DFT results

Crystal	Symmetry	System	Functional	Remark	Result	experiment
ScTe2	P-3m1	-	r2SCAN+rVV10	-	calculated E_gap 0.00 eV	-
BaCaZnP2	Cmc2_1	iron incorporated on the zinc sublattice, in the growth that favours it most	r2SCAN+rVV10 with HSE06 band edges	-	defect formation energy E^f for a mid-gap Fermi level 0.58 eV	-
C12H12N2O2S2	P2_1/c	-	r2SCAN+rVV10	-	occupation n_2p per C atom 2.8; normalized first moment of the occupied C 2p projected density of states about the VBM -5.39 eV; occupation n_1s per H atom 0.7; normalized first moment of the occupied H 1s projected density of states about the VBM -6.21 eV; occupation n_2p per O atom 4.6; normalized first moment of the occupied O 2p projected density of states about the VBM -2.62 eV	-
Sc6Sn2O	-	thin film exposing the (0001) face, about 10 Å thick (on the ordered crystal's own axes), with Al for the outermost Sc	r2SCAN	-	density of states within about 0.2 eV of the Fermi energy 0.691 states/eV per atom	-
La2Zn4AlGe3	P-4m2	-	r2SCAN	-	elastic constant C11 115 GPa; elastic constant C12 52.0 GPa; elastic constant C13 64.3 GPa; elastic constant C33 124 GPa; elastic constant C44 52.6 GPa; elastic constant C66 43.3 GPa	-
LaPt3Si2	C2/m	-	r2SCAN	-	mean net atomic charge of La from Bader analysis 1.66 e; mean net atomic charge of Pt from Bader analysis -1.17 e; mean net atomic charge of Si from Bader analysis 0.92 e	-
AlGaN2	P-4m2	4 + 4 superlattice	DD-r2SCANH	-	calculated E_gap 4.35 eV	-
monticellite (calcium magnesium orthosilicate)	-	-	r2SCAN	-	shortest Si–O distance 1.62 Å; shortest Mg–O distance 2.08 Å; shortest Ca–O distance 2.29 Å	-
CsBr(100) with a Co2FeAl(100) overlayer	-	-	r2SCAN+rVV10	-	shortest interatomic distance across the interface 2.53 Å; interfacial dipole shift 0.17 eV	-
Li4PtTiO6	C2	-	r2SCAN	-	ΔHf -2.17 eV per atom	-
AlSb	F-43m	holes	r2SCAN + spin-orbit coupling	-	absolute Seebeck coefficient S(T = 900 K) at doping level N = 1e+18 cm⁻³ 597 uV/K; absolute Seebeck coefficient S(T = 900 K) at doping level N = 1e+19 cm⁻³ 403 uV/K; absolute Seebeck coefficient S(T = 900 K) at doping level N = 1e+20 cm⁻³ 218 uV/K; absolute Seebeck coefficient S(T = 900 K) at doping level N = 1e+21 cm⁻³ 91 uV/K	-
ordered CdGeAs0.5P1.5	C2	-1% uniaxial strain along [100]	PBEsol	without LO-TO splitting	highest Γ-point phonon frequency 374 cm⁻¹	-
Ti3Tc2Ag	P4/mmm	-	r2SCAN	-	unscreened Drude plasma frequency ħω_p 4.07 eV; minimum unscreened plasma energy over polarizations 3.91 eV; lowest plasmon frequency 11.68 eV; solar absorptance of an opaque sample 43 %; daylight transmittance of a 10 nm film 14 %; bandwidth of hyperbolic dispersion 0.00 eV	-
CaCu2O4	Pbcm	-	r2SCAN	-	elastic constant C11 110 GPa; elastic constant C12 34.6 GPa; elastic constant C13 44.3 GPa; elastic constant C22 133 GPa; elastic constant C23 57.2 GPa; elastic constant C33 280 GPa	-
rucklidgeite (PbBi2Te4)	R-3m	-	HSE06	-	calculated direct band gap 0.94 eV; calculated band gap including spin-orbit coupling 0.10 eV	band gap 0.23 eV (an indirect gap, at 17 K, by angle-resolved photoemission, on a single crystal)
Pd3Fe7	C2/m	spins alternating (010) planes	r2SCAN+rVV10	-	density of states within about 0.4 eV of the Fermi energy 0.921 states/eV per atom; max. atomic spin moment ms 3.129 μB	-